DFT results

Compound & Symmetry & Case & experiment & Method & Result \\
\hline
KAg2VS4 & P2 & - & - & r2SCAN+rVV10 & density 3.47 g/cm³; energy above competing phases 28 meV/atom; cohesive energy 3.82 eV/atom \\
Hf2In2CCl2 & R-3m & - & - & r2SCAN+rVV10 & spin polarisation of the current, negative for the minority spin 0.0 %; root-mean-square Fermi velocity 8.22 10⁵ m/s; resistivity times mean free path 16.7 10⁻¹⁶ Ω m²; resistivity times mean free path, along the best axis 11.3 10⁻¹⁶ Ω m²; highest plasma frequency of any direction 6.68 eV \\
BiPtS & C2/c & - & - & hybrid DFT (HSE06) & computed least direct gap 0.95 eV \\
BaCuFeF7 & Cc & - & - & DFT (r2SCAN) & largest atomic moment 3.95 μB; magnetisation 0.00 T; lead of parallel spins over the best other order -29 meV per magnetic atom \\
MgBe3O4 (010) & Cm & 7.1 Å film & - & PBEsol+D3(BJ) & surface electron affinity 1.64 eV \\
cubic InAs & F-43m & -1.5% uniaxial strain along [111] & - & DFT (PBEsol) & lowest optical phonon at the zone centre (negative if imaginary) 210.3 cm⁻¹ \\
GaBP2 & P3m1 & - & - & MS2 & volume 15.9 Å³ per atom \\
Ni2RuAl2 & I4/mmm & - & - & DFT (r2SCAN) & largest atomic moment 0.42 μB; magnetisation 0.16 T; size of the spin polarisation at Fermi level 36 %; lead of parallel spins over the best other order 11.5 meV per magnetic atom \\
CdBr2 & - & sheet, two layers, turned 180°, Br over a deeper Br & - & PBE+D3(BJ) & binding energy of the two layers 0.195 J/m² \\
Sc4CI5 & C2/m & - & - & DFT (r2SCAN) & mean ε2 of the transitions between bands from 800 to 2500 nm 4.0; mean absorption of a small sphere in water from 700 to 1350 nm 7.7 μm² per μm³; mean absorption of a small sphere in water from 400 to 700 nm 8.9 μm² per μm³ \\
KLiO2 & P63/mmc & - & - & DFT (r2SCAN) & density 2.54 g/cm³; energy above competing phases 86 meV/atom; cohesive energy 3.34 eV/atom \\
TlIn3I2Br2 & Pmm2 & - & - & r2SCAN with spin-orbit coupling & spin splitting at the valence edge in r2SCAN 36 meV; Rashba coefficient of the valence edge in r2SCAN 0.42 eV Å; share of the valence edge's spins on one axis in r2SCAN 95 %; overall share of the valence edge's spins on one axis in r2SCAN 94 %; spin splitting at the conduction edge in r2SCAN 153 meV \\
TaNbCl8 & C2 & - & - & an independent-particle absorption spectrum (r2SCAN+rVV10, shifted to HSE06's gap) & birefringence at 589 nm 0.481; refractive index at 589 nm 2.34; computed height of the onset of absorption above the band gap 0.54 eV \\
ScAuGa & P63mc & - & - & PET-OMat-S (machine-learned potential) & volume 18.7 Å³ per atom \\
AlNi & R-3m & - & AlNi (Pm-3m): Poisson's ratio = 0.313 (polycrystal, 295 K) & DFT (PBEsol) & elastic constant C13 92.38 GPa; elastic constant C33 352.1 GPa; elastic constant C44 68.91 GPa; Poisson's ratio (Hill average) 0.313; longitudinal speed of sound in a polycrystal 6.474 km/s; transverse speed of sound in a polycrystal 3.379 km/s \\
Hf2ZrSe6 & P-31m & sheet, 3 layers & - & MACE-MPA-0+D3(BJ) (machine-learned potential) & cleavage energy 0.47 J/m² \\